Simulation summary

Within strained cells' stresses (r2SCAN), orthorhombic KInSiTe$_4$ (space group I222) (temperature: 900, bands: hse06, carriers: electrons, doping: 19) is found to have a longitudinal elastic modulus (AMSET input) of 23 GPa.

A Co-site vacancy (V$_\text{Co}$) in orthorhombic CoAsS (space group Pmn2$_1$) (in the growth limit that most favours this defect) was studied in r2SCAN with HSE06 band edges (remark: further charges may be stable), where its defect formation energy at mid-gap equals 1.92 eV.

Within GFN1-xTB (tight binding), rhombohedral ordered In$_{0.2}$Ga$_{0.8}$P$_{0.6}$As$_{0.4}$ (space group R3m) (at 1.5 GPa) is found to have an average volume per atom of 22.9 Å³ per atom.

tetragonal zirconium manganese germanide (ZrMnGe) (space group I4/mmm) was studied in BEEF-vdW, where its average volume per atom equals 16.6 Å³ per atom.

Within Boltzmann transport at a constant relaxation time (r2SCAN's bands fitted to HSE06's, with spin-orbit coupling), cubic ordered Cs$_{0.5}$Rb$_{0.5}$CaH$_3$ (space group Fm$\bar{3}$m) (temperature: 600, bands: hse06, doping: 21) is found to have a thermopower at 600 K for electron doping of 10²¹ cm⁻³ within the constant scattering time approximation of -63 μV K⁻¹, a conductivity effective mass m*$_c$ at 600 K for an electron concentration of 10²¹ cm⁻³ of 0.59 m_e, an electron complexity factor at 600 K and n = 10²¹ cm⁻³ of 2.5, a peak thermoelectric power factor (PF) for electrons at 600 K with a constant relaxation time of 10 fs of 23.3 μW/(cm K²), an n-type PF_max (best axis, 600 K, τ = 10 fs) of 23.3 μW/(cm K²) and a thermoelectric power factor (PF) anisotropy ratio, best/worst axis, with electron doping optimized for the best axis (T = 600 K) of 1.0.

Within r2SCAN+D3(BJ), Au incorporated on the Sn sublattice (Au$_\text{Sn}$) (site 1 of 7) in tetragonal cadmium tin oxide (CdSn$_7$O$_8$) (space group P4mm) (sublattice concentration 1/14) is found to have an average of the 4 shortest interatomic distances from the doping site of 2.544 Å.

trigonal ordered Mg$_{0.5}$Cd$_{0.5}$S$_{0.5}$Te$_{0.5}$ (space group P3m1) (under uniaxial strain of +1% in the [0001] direction) was studied in GGA-PBEsol, where its lowest optical phonon frequency at Γ (imaginary shown as negative) equals 38.40 1/cm.

kamiokite (Fe$_2$Mo$_3$O$_8$) was studied in MS2, where its spin moment at the Fe site equals 3.35 Bohr magnetons and its spin moment at the Mo site equals 0.02 Bohr magnetons. In experiments on Fe2Mo3O8 (P63mc), the ordered moment is 4.61 μB (hexagonal polar, for Fe, 1.7 K, neutron powder diffraction).

Within r2SCAN+rVV10, RbCmS2 (space group P63/mmc) is found to have an effective mass of electrons of 0.67 m_e.

a-Se-Ge-P (36 at.% Ge and 11 at.% P, balance Se) was studied in r2SCAN+rVV10 (remark: a learned potential made the glass), where its isochoric specific heat capacity from harmonic phonons at 500 K equals 0.341 kJ/(kg K) and its isochoric specific heat capacity from harmonic phonons at 600 K equals 0.343 kJ/(kg K).

Within HSE, trigonal zinc cobalt oxide (Zn$_4$CoO$_5$) (space group P3m1) is found to have a computed minimum direct band gap of 1.98 eV. Experiment gives Zn0.8Co0.2O (alloy, wurtzite, P63mc) a band gap of 3.17 eV (nanostructure, UV-Vis absorption).

gray Se was studied in r2SCAN with spin–orbit coupling (remark: The undoped crystal's own electrons and holes change the coefficient by 10 μV/K or more up to 10¹⁸ per cm³ at 900 K, and the second set's often at heavier doping and lower temperature too. Those values hang on the gap, and on giving electrons and holes the same relaxation time. r2SCAN usually makes a gap too narrow. HSE06 gives these bands a gap of 1.54 eV), where its S$_a$ (undoped, 600 K) equals -169 μV K⁻¹, its S$_a$ (undoped, 900 K) equals -28 μV K⁻¹, its Seebeck coefficient S$_c$ of the undoped material at 600 K equals -144 μV K⁻¹ and its Seebeck coefficient S$_c$ of the undoped material at 900 K equals -23 μV K⁻¹.

tetragonal nickel rhodium tantalum oxide (NiRhTaO$_6$) (space group P4$_2$nm) (for T = 300 K) was studied in r2SCAN+U, where its intragranular κ$_{lat}$ along the a axis (grain size 100 nm) equals 3.8 W/m-K, its lattice thermal conductivity κ$_L$ of an individual 100 nm crystallite along the b axis equals 3.8 W/m-K and its phonon thermal conductivity in the c direction inside one 100 nm grain equals 3.6 W/m-K.

cubic cesium sodium bismuth chloride (Cs$_2$NaBiCl$_6$) (space group Fm$\bar{3}$m) (geometry: r2SCAN-rVV10) was studied in LAK, where its computed minimum direct band gap equals 4.65 eV.

Within HSE06, of the electrons alone, at long wavelengths, triclinic Ba$_4$Mg$_2$B$_3$C$_9$O$_{15}$N$_9$ (space group P1) is found to have a birefringence magnitude of 0.251 and an index of refraction (n) of 1.751.

monoclinic yttrium magnesium uranium nitride (Y$_2$Mg$_3$UN$_6$) (space group C2/m) was studied in r2SCAN with spin–orbit coupling, where its valence-band spin splitting equals 0.00 meV, its k-linear spin-splitting coefficient of the valence band equals 0.00 eV Å, its conduction-band spin splitting equals 0.00 meV and its CB spin-splitting coefficient α equals 0.00 eV Å.

tetragonal Ca-La-Zn compound CaLa$_2$Zn (space group P4/mmm) was studied in r²SCAN, where its 400–700 nm absorption cross section per volume of a sphere in water in the small-particle limit equals 25 μm²/μm³ and its 700–1350 nm absorption cross section per volume of a sphere in water in the small-particle limit equals 5.2 μm²/μm³.

Within HSE, Bi incorporated on the Si site (Bi$_\text{Si}$) in a-SiO$_2$ (site-averaged) (remark: this method missed its lab check; a learned potential made the glass; HSE06 spreads holes too much in silica) is found to have an E$_{vert}$(+1→0) referenced to the valence band maximum of 4.36 eV, an E$_{CBM}$ − ε$_{vert}$(+1→0) of 3.14 eV, an E$_{vert}$(0→+1) referenced to the valence band maximum of 0.08 eV, an E$_{CBM}$ − ε$_{vert}$(0→+1) of 7.42 eV, an E$_{vert}$(0→-1) referenced to the valence band maximum of 4.45 eV and an E$_{CBM}$ − ε$_{vert}$(0→-1) of 3.05 eV.

Y4Ru2In5 (space group P2/m) was studied in r²SCAN, where its Re(ε) at 633 nm equals -7.2 and its imaginary part of the dielectric function at 633 nm equals 15.

monoclinic cobalt copper germanide (Co$_2$CuGe$_3$) (space group C2/m) was studied in r²SCAN, where its average volume per atom equals 13.5 Å³ per atom.

the lithium aluminum selenide(010) surface (space group #33) (thickness t = 8.3 Å) was studied in MGGAC, where its surface ionisation energy equals 6.84 eV.

Within r2SCAN+rVV10, the triclinic C$_{18}$H$_{16}$CdN$_{14}$O$_2$(2$\bar{1}$0) surface (space group P$\bar{1}$) (H-terminated, with H$_3$N beneath) is found to have a height of occupied surface states above the valence-band maximum (VBM) of 0.24 eV and a direction-averaged surface stress (tensile positive) of 0.5 N/m.

Within r²SCAN, triclinic SrGa$_2$(P$_2$O$_7$)$_2$ (space group P$\bar{1}$) is found to have a computed minimum direct band gap of 5.59 eV.

Within r2SCAN+U, monoclinic calcium nickel iridium oxide (Ca$_2$NiIrO$_6$) (space group C2/m) is found to have an electron effective mass for density of states calculations of 4.6 m_e, a N$_C$ (300 K) of 2.5e+20 cm⁻³, a spacing of the two lowest conduction bands in the spin channel of the CBM of 0.11 eV, an effective mass of holes of 2.2 m_e, an effective hole mass for density of states calculations of 2.8 m_e and a 300 K effective density of valence-band states N$_V$ of 1.2e+20 cm⁻³.

Within r2SCAN with HSE06 band edges, an As-site vacancy (V$_\text{As}$) in sperrylite (PtAs$_2$) (remark: further charges may be stable) is found to have an unpaired electron number in the q = 0 state of 1 and an unpaired electron number in the q = -1 state of 0.00.

Within r²SCAN, BaCu4SeS2 (space group P4/mmm) is found to have an effective hole mass parallel to the ab plane of 0.68 m_e and a m$_h$* along c of 8.3 m_e.

hexagonal hafnium iron germanide (HfFe$_6$Ge$_6$) (space group P6/mmm) was studied in r²SCAN, where its principal component of the electric field gradient at the hafnium site equals -7.76 ×10²¹ V/m², its EFG asymmetry parameter η at the Hf site equals 0.00, its modulus of the hafnium nuclear quadrupole coupling e²Qq/h equals 632 MHz, its highest Hf NQR frequency equals 135 MHz, its principal component of the electric field gradient at the iron site equals -3.18 ×10²¹ V/m² and its EFG asymmetry parameter η at the Fe site equals 0.81.

Within r2SCAN with HSE06 band edges, Mg on Y's site in Y3Cu3Sb4 (space group I-43d) (in the growth that favours it most) is found to have a defect formation energy at mid-gap of 0.64 eV.

Within PET-OMat-S+D3(BJ) (machine-learned potential), CsRbLi3I5 (space group Cm) is found to have a lowest optical phonon frequency at Γ (imaginary shown as negative) of 28.38 1/cm.

hexagonal tantalum cobalt phosphide (Ta$_2$Co$_{12}$P$_7$) (space group P$\bar{6}$) was studied in r²SCAN, where its average QTAIM charge of Ta equals 1.57 e, its average QTAIM charge of Co equals 0.13 e and its average QTAIM charge of P equals -0.66 e.

Within HSE, tetragonal francium platinum sulfide (Fr$_4$PtS) (space group P4/mmm) is found to have a computed electronic band gap of 1.55 eV.

Within r²SCAN, orthorhombic Sr-La-Ag compound SrLa$_5$Ag$_6$ (space group Cmmm) is found to have a Fermi-level DOS projected onto Sr 4d orbitals (per eV per Sr atom) of 0.61, a Fermi-level DOS projected onto La 5d orbitals (per eV per La atom) of 1.08, a Fermi-level DOS projected onto La 4f orbitals (per eV per La atom) of 0.13 and a Fermi-level DOS projected onto Ag 4d orbitals (per eV per Ag atom) of 0.065.